Cd2BO3F in R-3c by HSE06 -> a-axis length 5.312 Å, lattice parameter c 35.54 Å, crystal density 3.472 g/cm3, mean distance to the closest neighbouring atom 1.697 Å
C6H9N3S2 in P21, +1.2% (001) biaxial strain by r2SCAN+D3(BJ) -> a-axis length 6.180 Å, cell parameter along the b axis 7.545 Å, lattice parameter c 10.17 Å, crystal density 1.313 g/cm3, mean distance to the closest neighbouring atom 1.177 Å, minimum first-shell distance around S 1.676 Å
TaCl4 in C2/m by SCAN -> a-axis length 12.103 Å, cell parameter along the b axis 6.756 Å, lattice parameter c 8.365 Å, angle between the a and c axes 131.91 degrees [measured: a = 11.898, b = 6.775, c = 8.145 Å (diffraction cell quoted from ICSD 402406, on the paper's own axes)]
Si2C3 in Imm2 by r2SCAN+rVV10 -> a-axis length 2.739 Å, cell parameter along the b axis 2.741 Å, lattice parameter c 27.64 Å, crystal density 2.951 g/cm3, mean distance to the closest neighbouring atom 1.781 Å, minimum first-shell distance around C 1.611 Å
CuSiO3 in Pmma, Ge substituting for O (2-fold site), 1 in 24 by r2SCAN+D3(BJ) (remark: not the ground state) -> a-axis length 8.148 Å, cell parameter along the b axis 2.885 Å, lattice parameter c 5.058 Å, mean distance between the dopant and its 2 nearest neighbours 2.296 Å, change in average atomic volume 5.751 %
L21 Cu2NiSn by r2SCAN0 -> a-axis length 5.985 Å [measured: a = 5.92 Å (Cu2AlMn type (L21))]
PtZnIn in F-43m by r²SCAN -> a-axis length 6.173 Å, crystal density 10.60 g/cm3, mean distance to the closest neighbouring atom 2.673 Å
ScAu2 in I4/mmm by r²SCAN -> a-axis length 3.542 Å, lattice parameter c 8.757 Å [measured: a = 3.508, c = 8.725 Å (MoSi2 type)]
Al5Sb3Te3 in Pmm2 by HSE06 -> a-axis length 4.291 Å, cell parameter along the b axis 12.87 Å, lattice parameter c 6.162 Å, crystal density 4.308 g/cm3, mean distance to the closest neighbouring atom 2.625 Å, minimum first-shell distance around Te 2.556 Å
Cs2RbRhCl6 in Fm-3m by r²SCAN -> a-axis length 10.84 Å, crystal density 3.480 g/cm3, mean distance to the closest neighbouring atom 2.722 Å, minimum first-shell distance around Rb 3.068 Å, distance from Rb to its farthest first-shell neighbor 3.068 Å
Fe2CoGa in F-43m by r²SCAN -> a-axis length 5.728 Å
Sc2InAl3N6 in Pm by r²SCAN -> a-axis length 5.275 Å, cell parameter along the b axis 3.046 Å, lattice parameter c 7.497 Å, crystal density 5.097 g/cm3, mean distance to the closest neighbouring atom 2.093 Å, lattice angle β of the conventional cell 90.11 degrees
SiB6 in Pm-3m by BLYP -> a-axis length 4.165 Å [measured: a = 4.13 Å (diffraction)]
MgFeCr3AlO8 in R3m, nitrogen-on-oxygen substitution (NO) (next to 3 Cr and 1 Fe), 1 of 16 replaced by r²SCAN (remark: not the ground state) -> a-axis length 5.888 Å, lattice parameter c 14.27 Å, mean distance between the dopant and its 4 nearest neighbours 1.957 Å, change in average atomic volume -0.094 %
CuMoO4-III in P-1, vanadium-on-copper substitution, 1 of 4 replaced by GGA-PBEsol (remark: not the ground state) -> a-axis length 4.592 Å, cell parameter along the b axis 4.879 Å, lattice parameter c 5.695 Å, mean distance between the dopant and its 4 nearest neighbours 1.858 Å, change in average atomic volume -3.238 %
Sr4RuFeO8 in Cmmm by r²SCAN -> a-axis length 5.543 Å, cell parameter along the b axis 12.50 Å, lattice parameter c 5.544 Å
YScGa in P4/nmm, Sr substituting for Y, 1 in 8 by GGA-PBEsol -> a-axis length 4.318 Å, lattice parameter c 7.628 Å, mean distance between the dopant and its 13 nearest neighbours 3.502 Å, change in average atomic volume 2.040 %
nickeline (NiAs) in P63/mmc, +1.5% biaxial strain in the (0001) plane by r²SCAN -> a-axis length 3.656 Å, lattice parameter c 4.948 Å, crystal density 7.748 g/cm3, mean distance to the closest neighbouring atom 2.446 Å, minimum first-shell distance around As 2.446 Å, distance from As to its farthest first-shell neighbor 2.446 Å [measured: unstrained NiAs (NiAs type, P63/mmc): a = 3.6, c = 5.01 Å; unstrained NiAs (niccolite, P63/mmc): density 8 g/cm³]
rock-salt NaBr in Fm-3m by r2SCAN+D4 -> a-axis length 5.924 Å [measured: a = 5.973 Å (rock salt)]
Mg2Cd3SSe4 in R3m, +0.75% (0001) biaxial strain by r²SCAN -> a-axis length 4.276 Å, lattice parameter c 51.74 Å, crystal density 4.462 g/cm3, mean distance to the closest neighbouring atom 2.589 Å, minimum first-shell distance around Mg 2.549 Å, distance from Mg to its farthest first-shell neighbor 2.589 Å
Y5C in R-3m by r²SCAN -> a-axis length 3.603 Å, lattice parameter c 45.43 Å, crystal density 4.454 g/cm3, mean distance to the closest neighbouring atom 3.032 Å, minimum first-shell distance around C 2.479 Å, distance from C to its farthest first-shell neighbor 2.479 Å
Ga3AlN3Sb in Cm by r²SCAN -> a-axis length 7.064 Å, cell parameter along the b axis 6.988 Å, lattice parameter c 5.851 Å, crystal density 5.712 g/cm3, mean distance to the closest neighbouring atom 2.029 Å, lattice angle β of the conventional cell 126.4 degrees
MoWCoNi2Si4 in C2 by r²SCAN -> a-axis length 6.686 Å, cell parameter along the b axis 12.16 Å, lattice parameter c 6.688 Å, crystal density 7.551 g/cm3, mean distance to the closest neighbouring atom 2.331 Å, lattice angle β of the conventional cell 113.1 degrees
Ti2MnIr2CoAl2 in P-4m2 by GGA-PBEsol -> a-axis length 4.193 Å, lattice parameter c 5.954 Å, crystal density 10.28 g/cm3, mean distance to the closest neighbouring atom 2.561 Å